Calculated properties

Al9Sc2Y in P4/mmm, No. 123 / DFT-r2SCAN / bulk modulus: 90 GPa
InSnAgSe3 in Cmcm, No. 63 / DFT-r2SCAN / lattice constant a: 3.949 Å / lattice constant b: 14.26 Å / lattice constant c: 10.95 Å / density: 6.230 g/cm³ / mean distance to the nearest neighbour: 2.642 Å / shortest distance between two atoms: 2.544 Å
Sc4FePd in P4/mmm / DFT-r2SCAN / reflectance at 589 nm: 51.04 % / refractive index at 589 nm: 2.236 / extinction coefficient at 589 nm: 2.792 / refractive index at 193 nm: 1.077 / extinction coefficient at 193 nm: 2.033
AlAgP2Se6 in C2, No. 5 / DFT-r2SCAN / r2SCAN gap without the coupling: 1.48 eV [experiment: AlAgP2Se6 (monoclinic): band gap = 2.42 eV]
PdIr2Ti3 in P4/mmm, No. 123 / DFT-PBEsol (remark: without LO-TO splitting) / highest zone-center phonon frequency: 299 cm⁻¹
MnInO3 in P63/mmc, No. 194, at 3 GPa / r2SCAN+SOC / density of states within about 0.2 eV of the Fermi level: 0.104 states/eV per atom / largest spin moment on one atom: 3.725 μB / largest orbital moment on one atom, in size: 0.011 μB [experiment: MnInO3 (P63cm): ordered moment = 3.25 μB (for Mn, at 1.5 K, by neutron diffraction, on a powder)]
InZnAuY in F-43m, No. 216 / DFT-r2SCAN / interband ε2 (0.5 eV): 7.6 / interband ε2 (0.75 eV): 12 / interband ε2 (1 eV): 21 / interband ε2 (1.25 eV): 37 / interband ε2 (1.5 eV): 47 / interband ε2 (2 eV): 18
X2-Y2SiO5, (110) slab, top layer SiO2, then O, from the bulk band edges / DFT-HSE06 / surface electron affinity: 1.25 eV
Cs4SrH6 in R-3c / r2SCAN+rVV10 / energy above hull: 34 meV/atom / cohesive energy: 2.11 eV/atom / density: 3.46 g/cm³
GaBe2CuS4 in I-42m, No. 121, (101) slab, top layer a half layer of Cu, then S, from the bulk band edges / DFT-r2SCAN / surface electron affinity: 3.12 eV
SnSc2MgO6 in R3, No. 146 / DFT-r2SCAN (remark: without LO-TO splitting) / highest zone-center phonon frequency: 650 cm⁻¹
ZrCu2Zn9 in I41/amd / DFT-r2SCAN / states at the Fermi level per eV per atom of its element (Zr 4d): 0.90 / states at the Fermi level per eV per atom of its element (Cu 3d): 0.039 / states at the Fermi level per eV per atom of its element (Zn 3d): 0.005
Mg2CrGa3 in Cmcm / DFT-r2SCAN / elastic constant (C11): 102 GPa / elastic constant (C12): 44.9 GPa / elastic constant (C13): 49.8 GPa / elastic constant (C22): 172 GPa / elastic constant (C23): 17.2 GPa / elastic constant (C33): 132 GPa
RuNdSi2 in P21/m, No. 11 / DFT-r2SCAN / elastic constant (C11): 248 GPa / elastic constant (C12): 107 GPa / elastic constant (C13): 73.0 GPa / elastic constant (C22): 181 GPa / elastic constant (C23): 85.8 GPa / elastic constant (C33): 247 GPa
NbWCN in P4/mmm, No. 123 / DFT-r2SCAN / density of states within about 0.4 eV of the Fermi level: 0.496 states/eV per atom
Ni3Li2AsO8 in R-3, No. 148, at 600 K / r2SCAN+U / lattice thermal conductivity (a): 8.8 W/(m K) / lattice thermal conductivity (b): 8.8 W/(m K) / lattice thermal conductivity (c): 11 W/(m K)
C4H8Cl2GeO2 in C2/c, No. 15, hole carriers / r2SCAN with spin–orbit coupling / Seebeck coefficient at 600 K (doping 1e+18 per cm³): 750 μV/K / Seebeck coefficient at 600 K (doping 1e+19 per cm³): 552 μV/K / Seebeck coefficient at 600 K (doping 1e+20 per cm³): 355 μV/K / Seebeck coefficient at 600 K (doping 1e+21 per cm³): 162 μV/K
Al4IrCoY2 in Amm2, No. 38 / DFT-r2SCAN / unscreened plasma energy of free electrons: 3.65 eV / least unscreened plasma energy over polarisations: 3.07 eV / lowest plasmon: 15.42 eV / plasmonic quality −ε1/ε2 at 633 nm: 0.02 / sunlight absorbed by an opaque piece: 44 % / daylight through a 10 nm film: 27 %
BiAsTa2O8 in P-1 / WC (remark: doubtful) / mean electron effective mass: 1.34 electron masses
ZnCuCoTi in F-43m, No. 216 / DFT-r2SCAN / absorption of a small sphere in water (400 to 700 nm): 14 μm²/μm³ / absorption of a small sphere in water (700 to 1350 nm): 6.1 μm²/μm³
Cu3TaTe4 in P-43m, Ti on Ta's site / r2SCAN+rVV10 with HSE06 band edges / transition level above valence band (0/-1): 0.10 eV / transition level below conduction band (0/-1): 1.62 eV
Sr3GaAlSn2 in Imm2, (101) surface, ending in Ga over Al and, on the other side, ending in Sr over Sn, Sr, Sn, Sr and Al / DFT-r2SCAN / mean surface energy: 0.84 J/m² / mean tensile surface stress averaged over directions: 0.7 N/m
GaPdNb in I4mm, No. 107 / DFT-r2SCAN / electrons per atom (filled shells, Ga 4p): 2.2 / band centre from the Fermi level (filled shells, Ga 4p): -3.94 eV
Zr2CS MAX phase / DFT-r2SCAN / rms displacement along one axis at 298 K (Zr): 0.055 Å / rms displacement along one axis at 298 K (C): 0.065 Å / rms displacement along one axis at 298 K (S): 0.062 Å
spinel Ge3N4, on the r2SCAN structure / evGW0 / calculated least direct gap: 3.77 eV
Al4Pd2CaBa in Amm2, No. 38 / PET-OMAD-S (machine-learned potential) (remark: without LO-TO splitting) / highest zone-center phonon frequency: 327 cm⁻¹
Cu2Bi2LaO4S2 in I4/mmm, No. 139 / r2SCAN+rVV10 / wavelength (dip in reflectance): 510 nm / reflectance (dip in reflectance): 18 %
Zn2CuAg in Pmm2, No. 25 / PET-OMAD-S (machine-learned potential) / bulk modulus: 119 GPa
Nb2Ba3O7 in I4/mmm, No. 139 / DFT-r2SCAN / interband ε2 (0.5 eV): 3.3 / interband ε2 (0.75 eV): 7.4 / interband ε2 (1 eV): 16 / interband ε2 (1.25 eV): 4.2 / interband ε2 (1.5 eV): 0.96 / interband ε2 (2 eV): 0.18
Zr4BiAsP2 in P-6m2 / DFT-r2SCAN / field gradient Vzz (Bi): -15.2 ×10²¹ V/m² / field gradient's asymmetry (Bi): 0.00 / quadrupole coupling size (Bi): 155 MHz / highest NQR line (Bi): 25.9 MHz / field gradient Vzz (As): -1.74 ×10²¹ V/m² / field gradient's asymmetry (As): 0.00
In5CuSe8 in C2, No. 5 / r2SCAN+rVV10 shifted to the HSE06 gap / calculated onset above band gap: 0.09 eV / onset of direct absorption at 10 per μm: 2.39 eV / direct absorption at 589 nm: 4.0 per μm / efficiency of an ideal solar cell 0.5 μm thick by direct absorption: 28.8 %
ZrCdF6 in Cmme, No. 67 / DFT (LDA) (remark: doubtful: it includes the strain energy of another functional's geometry) / formation energy: -3.37 eV per atom